Simulation summary

Within HSE06@PBE, ordered Ga₀.₅Al₀.₅N (P3m1) (+2% (112̄0) biaxial strain, out-of-plane dimension fixed) is found to have a calculated smallest direct gap of 3.754 eV. PbCd₅S₂Se₄ (Cm) was studied in PBE0, where its calculated smallest direct gap equals 2.874 eV. In the lab, unstrained ZnO (zinc blende, F-43m) shows a band gap of 3.27 eV. B3 zinc oxide (+1% [001] uniaxial strain) was studied in PBE0@PBE, where its calculated smallest direct gap equals 3.160 eV. Experiment gives MgZn2O3 (alloy, P63mc) a band gap of 3.99 eV (film, optical transmission). Within MS2, MgZn2O3 (I4/mmm) (-2.25% uniaxial strain along [001], other dimensions held) is found to have a calculated smallest direct gap of 3.088 eV.